Calculations on CaLa2Si6 (No. 191) with DFT (r2SCAN) yield a V/N of 21.3 Å^3/atom.
With r2SCAN+rVV10, we obtain for Bi2In3O4F7 (No. 13) a V/N of 12.8 Å^3/atom.
With DFT (r2SCAN), we obtain for YSc3Pd4 (No. 123) a V/N of 18.8 Å^3/atom.
Calculations on Cu2HgSnSe2Te2 (No. 42) (ε_[010] = -0.5%, uniaxial) with optB88-vdW yield a V/N of 29.1 Å^3/atom.
With PET-OMat-S (machine-learned potential), we obtain for Zr2Ti3Ge4 (No. 14) a V/N of 17.2 Å^3/atom.
Calculations on C2Cl2FNS (No. 19) (biaxially strained by +3.6% in the (001) plane) with r2SCAN+D3(BJ) yield a V/N of 20.5 Å^3/atom. When unstrained C2Cl2FNS (P212121) is measured, the volume is 20.56 Å³/atom (193 K, diffraction).
Calculations on NbNi9Sn2 (No. 123) with DFT (r2SCAN) yield a V/N of 12.4 Å^3/atom.
Calculations on PtCu2Au3 (C2/m) with DFT (r2SCAN) yield a V/N of 15.2 Å^3/atom.